DFT results

yttrium chromate(V) (P21/c) / r2SCAN+U / V/N: 12.2 Å³/atom; vs measured: YCrO4 (I41/amd): volume 13.17 Å³/atom (diffraction)
GaNbN2 (P63/mmc) / DFT (PBEsol) / V/N: 9.9 Å³/atom
ZrAuAl (P-6m2) / DFT (PBEsol) / V/N: 18.1 Å³/atom
PtTi2O6 (Pbcn) / r2SCAN meta-GGA / V/N: 10.4 Å³/atom
Ti7TaC8 (Fm-3m) / r2SCAN meta-GGA / V/N: 10.3 Å³/atom
orthorhombic copper cadmium germanium selenide / r2SCAN meta-GGA / V/N: 23.1 Å³/atom
Ti3VCN3 (Pmm2) / DFT (PBEsol) / V/N: 9.2 Å³/atom
RbTlCa6Nb16O32 (P1) / r2SCAN meta-GGA / V/N: 13.2 Å³/atom
TaNbBi2 (Pmm2) / PET-MAD-S 1.6 (machine-learned potential) / V/N: 22.9 Å³/atom
RbTi3NbO9 (Pmn21) / r2SCAN meta-GGA / V/N: 13.0 Å³/atom
TlNpBr6 (C2/m) / r2SCAN+rVV10 / V/N: 35.4 Å³/atom
Ba2AgTl4Al3 (P-4m2) / DFT (PBEsol) / V/N: 26.6 Å³/atom
CuAuMg6Zn4 (Imm2) / HSE06 hybrid DFT / V/N: 17.5 Å³/atom
Nb3NiSi3 (C2/m) / r2SCAN meta-GGA / V/N: 14.5 Å³/atom
Mg2PtSn2 (C2/m) / r2SCAN meta-GGA / V/N: 22.0 Å³/atom
LaNiN (P42/mmc) / DFT (PBEsol) / V/N: 16.0 Å³/atom
manganese ferrite (R-3m) / r2SCAN+U+rVV10 / V/N: 12.0 Å³/atom; vs measured: MnFe2O4 (Fd-3m): volume 10.96 Å³/atom (diffraction)
Cs3RuF6 (C2/m) / r2SCAN meta-GGA / V/N: 21.6 Å³/atom
LaRuGe (P4/nmm) / r2SCAN meta-GGA / V/N: 22.2 Å³/atom
TaxW1−xB (x = 0.233) (Cmcm), random-alloy phase / r2SCAN meta-GGA / V/N: 10.5 Å³/atom
ScMoB3 (Cmcm) / r2SCAN meta-GGA / V/N: 9.9 Å³/atom
RhCdAuZn3 (I4/mmm) / PET-OMat-S (machine-learned potential) / V/N: 16.0 Å³/atom
Ta4Ni7Ir7Se2 (Immm) / r2SCAN+rVV10 / V/N: 14.6 Å³/atom
NbP2O7 (P21) / r2SCAN meta-GGA / V/N: 14.1 Å³/atom; vs measured: NbP2O7 (Pa-3): volume 13.20 Å³/atom (diffraction)